Simulation summary

We ran EAM (force field) on hcp Fe (P63/mmc) and found that its wavenumber of the lowest-lying optical phonon at the Brillouin zone centre (negative if imaginary) is 108.0 cm⁻¹.
We ran r2SCAN+D3(BJ) on triclinic C$_{28}$H$_{12}$F$_{4}$N$_{4}$O$_{2}$S$_{2}$ (P$\bar{1}$, triclinic) (at p = 1 GPa) and found that its wavenumber of the lowest-lying optical phonon at the Brillouin zone centre (negative if imaginary) is 57.15 cm⁻¹.
When Ca2LaNbO6 (R3) (at 8 GPa) is calculated with r2SCAN, the wavenumber of the lowest-lying optical phonon at the Brillouin zone centre (negative if imaginary) is 140.4 cm⁻¹, the average ε$_{∞}$ is 4.231, the mean long-wavelength refractive index is 2.057 and the birefringence (n$_{e}$ − n$_{o}$) is -0.060.
When α-SrSiO$_{3}$ (C2/c, monoclinic) (biaxially strained by +3.6% in the (001) plane, cell otherwise fixed) is calculated with PBEsol, the wavenumber of the lowest-lying optical phonon at the Brillouin zone centre (negative if imaginary) is 72.59 cm⁻¹, the average ε$_{∞}$ is 2.744 and the mean long-wavelength refractive index is 1.657. As measured, unstrained SrSiO3 (C2/c) has a refractive index of 1.599 (at 589 nm, least principal value, immersion method).
We ran GFN1-xTB (tight binding) on tetragonal BeSe (P4/nmm, tetragonal) (uniaxially strained by -1% along [100]) and found that its wavenumber of the lowest-lying optical phonon at the Brillouin zone centre (negative if imaginary) is 102.0 cm⁻¹.
We ran HSE06 on L12 FePd3 (Pm-3m) (+1.5% biaxial strain in the (110) plane) and found that its wavenumber of the lowest-lying optical phonon at the Brillouin zone centre (negative if imaginary) is 120.4 cm⁻¹.
We ran r2SCAN+D3(BJ) on tetragonal Ba$_{2}$InO$_{3}$Br (P4/nmm, tetragonal) ((001) biaxial strain, ε = -1%) and found that its wavenumber of the lowest-lying optical phonon at the Brillouin zone centre (negative if imaginary) is 39.62 cm⁻¹, its average ε$_{∞}$ is 3.990, its mean long-wavelength refractive index is 1.998 and its birefringence (n$_{e}$ − n$_{o}$) is -0.003.
When cubic RuRhZnSn (F$\bar{4}$3m, cubic) is calculated with PBEsol (remark: doubtful: differences from other cells or methods may come from unequal k-meshes, smearings or other settings), the wavenumber of the lowest-lying optical phonon at the Brillouin zone centre (negative if imaginary) is 171.8 cm⁻¹.
When SrIrZn2 (R3m) (-1.5% biaxial strain in the (0001) plane) is calculated with SevenNet-l3i5 (machine-learned potential), the wavenumber of the lowest-lying optical phonon at the Brillouin zone centre (negative if imaginary) is 64.35 cm⁻¹.
When Al4P2AsSb (P-42m) is calculated with LDA, the wavenumber of the lowest-lying optical phonon at the Brillouin zone centre (negative if imaginary) is 84.53 cm⁻¹.
We ran PBEsol on NaAg2ScCl6 (R-3) (+2% uniaxial strain along [1-100]) and found that its wavenumber of the lowest-lying optical phonon at the Brillouin zone centre (negative if imaginary) is 35.86 cm⁻¹, its average ε$_{∞}$ is 3.877 and its mean long-wavelength refractive index is 1.969.
We ran r2SCAN on Cu2InAlS4 (I-42m) (-3% uniaxial strain along [001]) and found that its wavenumber of the lowest-lying optical phonon at the Brillouin zone centre (negative if imaginary) is 71.80 cm⁻¹.
When LaPtZn2 (R3m) is calculated with PBEsol, the wavenumber of the lowest-lying optical phonon at the Brillouin zone centre (negative if imaginary) is 65.81 cm⁻¹, the basal-plane ρ$_{e}$-ph at 300 K is 30.46 uOhm cm, the phonon-limited electrical resistivity ρ$_{c}$ at 300 K is 88.70 uOhm cm, the electron-phonon coupling parameter is 0.715 and the electron MFP at 300 K is 3.695 nm.
When Zr2GaSb3 (P-4m2) is calculated with PBEsol, the wavenumber of the lowest-lying optical phonon at the Brillouin zone centre (negative if imaginary) is 86.66 cm⁻¹, the basal-plane ρ$_{e}$-ph at 300 K is 19.80 uOhm cm, the phonon-limited electrical resistivity ρ$_{c}$ at 300 K is 121.4 uOhm cm, the electron-phonon coupling parameter is 0.347 and the electron MFP at 300 K is 8.821 nm.
When orthorhombic RbCuCaS$_{2}$ (Cmme, orthorhombic) is calculated with r2SCAN, the wavenumber of the lowest-lying optical phonon at the Brillouin zone centre (negative if imaginary) is -35.39 cm⁻¹.
We ran HSE06 on tetragonal AgCuAl (I4mm, tetragonal) and found that its wavenumber of the lowest-lying optical phonon at the Brillouin zone centre (negative if imaginary) is 139.8 cm⁻¹.
We ran EAM (force field) on tetragonal FeCo$_{2}$Ni (I4/mmm, tetragonal) and found that its wavenumber of the lowest-lying optical phonon at the Brillouin zone centre (negative if imaginary) is 193.3 cm⁻¹.
When orthorhombic NbMnFe (Imma, orthorhombic) is calculated with HSE06 (remark: doubtful: a missing or small moment may come from starting with too little spin, or none), the wavenumber of the lowest-lying optical phonon at the Brillouin zone centre (negative if imaginary) is -53.35 cm⁻¹.
We ran PBEsol on orthorhombic ordered AlP$_{0.25}$As$_{0.75}$ (Pmm2, orthorhombic) (uniaxially strained by -4.5% along [001]) and found that its wavenumber of the lowest-lying optical phonon at the Brillouin zone centre (negative if imaginary) is 86.94 cm⁻¹, its average lattice thermal conductivity at 300 K is 41.58 W m-1 K-1 and its average lattice thermal conductivity of the isotopically pure crystal at 300 K is 41.58 W m-1 K-1.
We ran HSE06 on rhombohedral BaAu$_{2}$Ga (R$\bar{3}$m, rhombohedral) and found that its wavenumber of the lowest-lying optical phonon at the Brillouin zone centre (negative if imaginary) is 57.90 cm⁻¹.
We ran PBEsol on trigonal ordered MgS$_{0.5}$Te$_{0.5}$ (P3m1, trigonal) and found that its wavenumber of the lowest-lying optical phonon at the Brillouin zone centre (negative if imaginary) is 59.96 cm⁻¹.
We ran r2SCAN on rhombohedral In$_{3}$Ga$_{2}$B$_{2}$N$_{7}$ (R3m, rhombohedral) and found that its wavenumber of the lowest-lying optical phonon at the Brillouin zone centre (negative if imaginary) is -180.4 cm⁻¹.
We ran PBEsol on monoclinic ordered CsK$_{0.5}$Rb$_{0.5}$Se$_{3}$ (Cm, monoclinic) and found that its wavenumber of the lowest-lying optical phonon at the Brillouin zone centre (negative if imaginary) is 30.49 cm⁻¹.
We ran MACE-MPA-0 (machine-learned potential) on HfV5C3N3 (P3m1) and found that its wavenumber of the lowest-lying optical phonon at the Brillouin zone centre (negative if imaginary) is 69.78 cm⁻¹.
When 6H-SiC (P6$_{3}$mc, hexagonal) (biaxially strained by +1% in the (10$\bar{1}$0) plane, cell otherwise fixed) is calculated with PBEsol, the wavenumber of the lowest-lying optical phonon at the Brillouin zone centre (negative if imaginary) is 138.4 cm⁻¹, the average ε$_{∞}$ is 7.239 and the mean long-wavelength refractive index is 2.690. Experimentally, unstrained SiC (6H, P63mc) has an electronic permittivity of 6.52. Experimentally, unstrained SiC (α, 6H, P63mc) has a refractive index of 2.67.
We ran r2SCAN on tetragonal Cu$_{2}$AlBS$_{4}$ (I$\bar{4}$, tetragonal) and found that its wavenumber of the lowest-lying optical phonon at the Brillouin zone centre (negative if imaginary) is 90.87 cm⁻¹.
We ran PET-OMat-S+D3(BJ) (machine-learned potential) on monoclinic ordered In$_{0.5}$Ga$_{0.5}$SeI (Cm, monoclinic) (biaxially strained by +1.5% in the (010) plane, cell otherwise fixed) and found that its wavenumber of the lowest-lying optical phonon at the Brillouin zone centre (negative if imaginary) is 13.29 cm⁻¹.
When trigonal Th$_{2}$NAsO (P3m1, trigonal) ((0001) biaxial strain, ε = +1.5%) is calculated with r2SCAN+D3(BJ)-ATM, the wavenumber of the lowest-lying optical phonon at the Brillouin zone centre (negative if imaginary) is 90.07 cm⁻¹, the average ε$_{∞}$ is 8.513 and the mean long-wavelength refractive index is 2.918.
When tetragonal MgAuZn$_{2}$Se$_{4}$ (I$\bar{4}$2m, tetragonal) ((001) biaxial strain, ε = +1.2%) is calculated with PBEsol, the wavenumber of the lowest-lying optical phonon at the Brillouin zone centre (negative if imaginary) is 37.23 cm⁻¹.
We ran HSE06 on NaCaLuH6 (P-6) (at 10 GPa) and found that its wavenumber of the lowest-lying optical phonon at the Brillouin zone centre (negative if imaginary) is 86.19 cm⁻¹.
When trigonal SnPtS$_{2}$Te$_{2}$ (P3m1, trigonal) (biaxially strained by +2% in the (0001) plane, cell otherwise fixed) is calculated with r2SCAN+D3(BJ), the wavenumber of the lowest-lying optical phonon at the Brillouin zone centre (negative if imaginary) is 22.14 cm⁻¹.
When Ag2PbGeCl6 (R3) is calculated with HISS, the wavenumber of the lowest-lying optical phonon at the Brillouin zone centre (negative if imaginary) is 29.25 cm⁻¹.